First-principles data

Q: What does r2SCAN meta-GGA give for tetragonal AgMgSc [I4mm, #107]?
A: The wavelength of the reflectance dip is 410 nm and the reflectance at the dip minimum is 38 %.

Task: estimate the rev-vdW-DF2 result for hexagonal BN [P-6m2, #187] (at 1.5 GPa).
Answer: theoretical direct band gap 4.345 eV
When BN (hexagonal (layered), P63/mmc) is measured, the smallest direct gap is 6.42 eV (film, 300 K, photocurrent excitation spectroscopy).

Q: What does r²SCAN and r²SCAN+rVV10 give for monoclinic C2H10As2N2O4 [C2/c, #15]?
A: The static dielectric constant ε_0 is 5.8.

Task: estimate the r²SCAN + SOC result for Hf2CoNi6 [C2/m].
Answer: local orbital moment on Hf with [0.31 0 1] as the spin quantisation axis -0.003 μB, local orbital moment on Co with [0.31 0 1] as the spin quantisation axis 0.076 μB and orbital magnetic moment of cobalt with spins along the b axis 0.087 μB

Task: estimate the BLYP result for Eu3Fe5O12 [Ia-3d].
Answer: cell parameter a 12.707 Å
In experiments on it, a = 12.498 Å (garnet).

Task: estimate the SevenNet-0+D3(BJ) (machine-learned potential) result for rhombohedral MgSbSe3 [R-3, #148].
Answer: K_0 24 GPa

Task: estimate the r²SCAN+rVV10 result for tetragonal ordered Mg0.5Cd0.5GeP2 [I-4, #82].
Answer: phononic thermal conductivity κ_ph parallel to the crystallographic a axis at 300 K from the BTE at the r2SCAN level 13.88 W m⁻¹ K⁻¹, b-axis lattice thermal conductivity at 300 K from the Boltzmann transport equation with r2SCAN 13.88 W m⁻¹ K⁻¹, κ_L,c(300 K) from DFT (r2SCAN) + phonon BTE 12.81 W m⁻¹ K⁻¹, Λ at κ_cum/κ_L = 0.5 (r2SCAN phonon BTE, 300 K) 286.7 nm, average lattice thermal conductivity κ_L at 300 K without isotope scattering (Boltzmann transport equation, r2SCAN) 14.18 W m⁻¹ K⁻¹ and four-phonon scattering rate of heat-carrying phonons normalized to their total rate at 300 K (Boltzmann equation, r2SCAN functional) 9.0 %

Q: What does HSE06 hybrid DFT give for Br substituting for Te in CdAlBiTe [R3m] (1 in 7)?
A: The theoretical widest band gap in the vicinity of the Fermi level is 0.408 eV and the theoretical HOMO-LUMO energy gap ΔE_HL is 0.000 eV.